[TASK] Heusler AlCo2Ti in Fm-3m, ε_biax = +2.4% in the (001) plane (remark: doubtful): density of states within about 0.2 eV of the Fermi level = 0.299 states/eV per atom, mean Fermi velocity = 4.618 10⁵ m/s, spin polarisation near the Fermi level = 73.37 %, largest spin moment on one atom = 0.981 μB [observed: unstrained AlCo2Ti (Fm-3m): ordered moment 0.35 μB (for Co)]